Calculated properties

HSE06 predicts that a (110)-oriented surface of SrTcO3 [C2/m] (10.4 Å thick film) has a surface ionization energy of 4.35 eV.

r2SCAN+U predicts that a (100)-oriented surface of disodium manganese diphosphate [P-1] (top layer O, then MnO, from the bulk band edges) has a surface ionization energy of 4.89 eV.

HSE06 gives a (0001)-oriented surface of Bi2Se2S [R-3m] (top layer Se, then Bi, from the bulk band edges) a surface ionization energy of 5.87 eV.

r2SCAN+U+rVV10 predicts that the (100) surface of Cs2Y2Ti3O10 [P21/c] has a surface ionization energy of 2.89 eV.

sX-LDA predicts that a (11-20)-oriented surface of Mg2Cd2S3Te [P3m1] (10.5 Å thick film) has a surface ionization energy of 5.79 eV.

r2SCAN predicts that the (010) surface of ZnMoO4 [P-1] (ending in half a plane of O over ZnO (out of Zn2MoO2), Mo, O, half a plane of O and 2 O, from the bulk band edges) has a surface ionization energy of 7.86 eV.

HSE06 predicts that the (010) surface of CsAsH2 [Cm] (5.9 Å film) has a surface ionization energy of 3.84 eV.

r2SCAN+rVV10 gives a (100)-oriented surface of ordered CdTe0.75Se0.25 [Pmm2] (top layer Cd2TeSe, then Cd2Te2, from the bulk band edges) a surface ionization energy of 5.53 eV.

r2SCAN predicts that a (110)-oriented surface of sanbornite (barium disilicate) (top layer O, then O and SiO, from the bulk band edges) has a surface ionization energy of 7.65 eV.

HSE06 predicts that a (010)-oriented surface of diiron trioxide [Pna21] (top layer O, then half a plane of O and Fe, from the bulk band edges) has a surface ionization energy of 7.81 eV. As measured, Fe2O3 (hematite (alpha, corundum type), R-3c) has a surface ionisation energy of 6.6 eV (film, photoelectron spectroscopy).

HSE06 gives a (101)-oriented surface of PbTi3O7 [P21/m] (top layer O, then Ti, from the bulk band edges) a surface ionization energy of 6.81 eV.

r2SCAN+rVV10 gives a (101)-oriented surface of Ba4P2O [I4/mmm] (top layer half a plane of BaO, then Ba, from the bulk band edges) a surface ionization energy of 2.22 eV.

r2SCAN predicts that a (311)-oriented surface of Ho2AgO4 [Cmce] (remark: 4f levels left out) has a surface ionization energy of 5.30 eV.

r2SCAN+rVV10 predicts that a (100)-oriented surface of Ba2SnS4 [Ama2] (top layer half a plane of Ba, then S, from the bulk band edges) has a surface ionization energy of 4.96 eV.

r2SCAN gives a (210)-oriented surface of Cs2RbYF6 [Fm-3m] (top layer F, then 2 Cs, from the bulk band edges) a surface ionization energy of 7.50 eV.

r2SCAN+U+rVV10 predicts that a (0001)-oriented surface of CuMnCl3 [R-3] has a surface ionization energy of 5.85 eV.

WC gives a (100)-oriented surface of KTlSe2 [I4/mcm] (12.0 Å thick film) a surface ionization energy of 5.63 eV.

r2SCAN gives a (110)-oriented surface of RbKMnF6 [F-43m] (5.9 Å thick film) a surface ionization energy of 7.98 eV.

r2SCAN+D3(BJ) gives a sheet of VSe2H [R3m] (3 layers) a surface ionization energy of 5.56 eV.

HISS predicts that the (100) surface of LiCl2 [P-1] (10.5 Å film) has a surface ionization energy of 8.68 eV.

r2SCAN+rVV10 gives a (102)-oriented surface of MgCd2ZnTe4 [I-4] (top layer Te, then MgCd2ZnTe3, from the bulk band edges) a surface ionization energy of 5.66 eV.

r2SCAN gives a (11-20)-oriented surface of barium hexafluoroplumbate(IV) [R-3] a surface ionization energy of 9.66 eV.

HSE06 gives a (11-20)-oriented surface of Zn2ScSbO6 [R3] (top layer 2 O, then O, from the bulk band edges) a surface ionization energy of 8.31 eV.

r2SCAN+rVV10 predicts that a (110)-oriented surface of zinc blende ZnPo has a surface ionization energy of 4.88 eV.

LDA gives a (100)-oriented surface of KAuTe2 [P4/mbm] (4.0 Å thick film) a surface ionization energy of 5.14 eV.

r2SCAN predicts that a (10-10)-oriented surface of ordered Mg0.125Zn0.875O [P3m1] (top layer Zn2O2, then Zn2O2 and Zn2O2, from the bulk band edges) has a surface ionization energy of 6.33 eV.

HSE06 predicts that a (100)-oriented surface of MnTe2S6 [C2/m] (top layer S, then Te, from the bulk band edges) has a surface ionization energy of 5.91 eV.

r2SCAN+U gives the (110) surface of NiNb2O6 [P21/c] a surface ionization energy of 7.40 eV.

HSE06 gives the (010) surface of Cs(NH3)OH [P21/c] (ending in H over N, from the bulk band edges) a surface ionization energy of 5.67 eV.

r2SCAN predicts that a (10-17)-oriented surface of ordered Mg0.5Cd0.5O [R-3m] (top layer half a plane of Cd, then O, from the bulk band edges) has a surface ionization energy of 4.93 eV.

r2SCAN predicts that a (110)-oriented surface of LaTh2CuAs4 [I-42d] has a surface ionization energy of 4.60 eV.

HSE06 gives a (10-10)-oriented surface of barium tetragermanate [P321] (top layer O, then O and BaGe2O, from the bulk band edges) a surface ionization energy of 9.20 eV.